DFT results

Q: What does r2SCAN meta-GGA give for rutile O2Sn?
A: The theoretical smallest direct gap is 1.669 eV.
Measurements on it find a band gap of 3.6 eV (0 K).

Task: estimate the r2SCAN+rVV10 result for La2CdSe4 (space group I-42d).
Answer: magnetic moment 0.00 μB per atom

Q: What does DFT (PBEsol) give for cubic InN?
A: The Poisson's ratio (Hill average) is 0.327, the longitudinal speed of sound in a polycrystal is 5.457 km/s, the transverse speed of sound in a polycrystal is 2.765 km/s and the elastic Debye temperature is 370.0 K.
In the lab, InN (P63mc) shows a Debye temperature of 660 K (298 K).

Task: estimate the DFT-LDA result for diamond (C) (-2% biaxial strain in the (001) plane).
Answer: energy relative to the unstrained cell 16.93 meV/atom and mean in-plane stress, positive in tension -25.21 GPa

Q: What does r2SCAN+U give for Ca3MnO4 (space group C2/m)?
A: The density is 3.80 g/cm³ and the energy above competing phases is 22 meV/atom.

Q: What does r2SCAN meta-GGA give for Co2Ge2La (space group I4/mmm, tetragonal)?
A: The volume is 17.3 Å³ per atom.

Q: What does DFT-LDA give for CdPbSe2 (space group P-4m2, tetragonal) (remark: doubtful)?
A: The mean electronic relative permittivity is 8.582 and the long-wavelength refractive index (mean over directions) is 2.930.

Task: estimate the DFT (PBEsol) result for HfNbO8Ti2 (space group Pmmm, orthorhombic) (at 16 GPa).
Answer: density of states within about 0.4 eV of the Fermi level 0.363 states/eV per atom

Q: What does PBEsol, Reuss's bound at 300 K give for ε-FeSi-type NiSi?
A: The Reuss bulk modulus at 300 K by PBEsol is 189 GPa.
When it is measured, the bulk modulus is 161 GPa (powder, diamond anvil cell XRD at room temperature).

Task: estimate the Boltzmann equation in PET-MAD, on a structure that the potential relaxed and DFT didn't result for Ac2La4O6Te3 (space group I4/mmm, tetragonal) (temperature: 300).
Answer: mean lattice thermal conductivity at 300 K by the Boltzmann equation in a learned potential 8.27 W/(m K), mean lattice thermal conductivity with one isotope of each element at 300 K by the Boltzmann equation in a learned potential 8.47 W/(m K), mean width of the phonons, as a share of their frequency, at 300 K by the Boltzmann equation in a learned potential 1.3 %, share of the lattice thermal conductivity that is tunnelling between modes at 300 K by the Boltzmann equation in a learned potential 2 %, share of the heat-carrying phonons' scattering that is by four-phonon collisions at 300 K by the Boltzmann equation in a learned potential 10 % and free path beyond which half of the heat is carried at 300 K by the Boltzmann equation in a learned potential 34.3 nm

Task: estimate the r2SCAN+U result for Mn2O3 (space group C2/c).
Answer: magnetic moment 0.00 μB per atom

Task: estimate the HSE06 hybrid DFT result for BiBrS (space group Pnma, orthorhombic).
Answer: theoretical least direct gap 2.77 eV
In the lab, BiBrS (Pnma) shows a smallest direct gap of 2.03 eV (film, photothermal deflection spectroscopy).